DFT results

compound; space group; case; method; remark; result; observed
BrCl5HfRb2; I4mm; -; r²SCAN+rVV10; -; "absolute value of eQV_zz/h at the hafnium nucleus 421 MHz; highest nuclear quadrupole resonance frequency of hafnium 90.3 MHz; electric field gradient (EFG) Vzz at bromine nuclei 11.4 ×10²¹ V/m²; EFG asymmetry (Br) 0.00; absolute value of eQV_zz/h at the bromine nucleus 85.2 MHz; highest nuclear quadrupole resonance frequency of bromine 42.6 MHz"; -
Ga2Mn3SiTb3; P-62m; -; r2SCAN meta-GGA; -; total magnetic moment without the 4f contribution 0.00 μB per formula unit; -
InPuSn2Br8; P2/m; -; r²SCAN+rVV10; -; "Nv at 300 K 9.8e+18 cm^-3; E(VB) − E(VB−1) in the spin channel of the valence-band maximum 0.15 eV; magnitude of the VBM offset between spin channels 0.10 eV"; -
C3FLa2NaO9; P-6m2; -; HSE06 hybrid DFT; -; "optical permittivity ε_opt 2.85; refraction index 1.69; birefringence 0.171; reflectivity below the band gap 0.065; electronic contribution to the polarizability 17.7 Å³ per formula unit"; -
(0 2 1) CoGa2Sc surface; Cmcm; terminated by Sc over Ga; r2SCAN meta-GGA; -; work function 3.85 eV; -
gallium(III) nitride; -; beryllium-lithium pair (Be(Ga)–Li(Ga)); HSE06 hybrid DFT; the host may rearrange around Be_Ga–Li_Ga(0); pair binding energy for Be(Ga)× + Li(Ga)× ⇌ (Be(Ga)-Li(Ga))× (energy released on pairing) 1.13 eV; -
Au2S; P4/nmm; -; r²SCAN+rVV10; -; "shear modulus of elasticity 12.9 GPa; E-modulus 34.5 GPa; Poisson's coefficient ν 0.34; ρ 10.5 g/cm³; bulk modulus (K) 29.9 GPa; elastic anisotropy (universal index) 7.7"; "Au2S (cubic cuprite-type, Pn-3m): bulk modulus = 16.4 GPa (powder, 300 K, diamond-anvil cell synchrotron XRD); Au2S (cubic, Pn-3m): density = 11 g/cm³ (298 K)"
GeTeZr; P4/nmm; electrons; HSE06+SOC; -; S (900 K, doping 1e+21 cm⁻³) 3 μV K⁻¹; -
AlHfZnZr; I-4m2; -; r2SCAN meta-GGA; -; "CIE 1976 lightness 76; colour parameter a* 1; CIELAB b* 4; C* (CIELAB color) 4"; -
CuSrTe3Y; Cmcm; -; r²SCAN+rVV10; -; "electron m* (∥ a) 0.30 m0; electron effective mass along the b axis 0.95 m0; me* along c 0.99 m0"; -
ordered Hf0.5Ti1.5Rh; P4mm; -; r2SCAN meta-GGA; -; "plasma frequency 3.67 eV; Fermi velocity vF (rms) 4.29 ×10⁵ m/s; bulk resistivity × electron mean free path 16.2 ×10⁻¹⁶ Ω m²; ωp,min 3.13 eV; largest principal value of ωp 3.91 eV; electrical resistivity times electron mean free path (ρ·λ) for transport along the best axis 14.4 ×10⁻¹⁶ Ω m²"; -
(1 1 0) manganese gallate surface; C2/m; film thickness 11.5 Å; r²SCAN+rVV10; not the ground state; magnetic moment 0.71 μB/atom; -
MoSi; P213; -; r2SCAN meta-GGA; -; "Poisson's ratio νH in the Hill approximation 0.269; longitudinal sound speed in the polycrystalline material 7.352 km/s; transverse acoustic velocity vT in polycrystalline form 4.136 km/s; Debye temperature ΘD from the average sound velocity 563.6 K"; -
Ni14RhZn; Amm2; -; r2SCAN meta-GGA; -; D(EF) 1.13 per eV per atom; -
Ba2CeNpS6; P21/c; -; r²SCAN+rVV10; -; V/N 28.0 A^3/atom; -
Ag2Cr2GeS6; C2/m; -; r2SCAN meta-GGA; -; theoretical direct gap Eg^dir 1.59 eV; -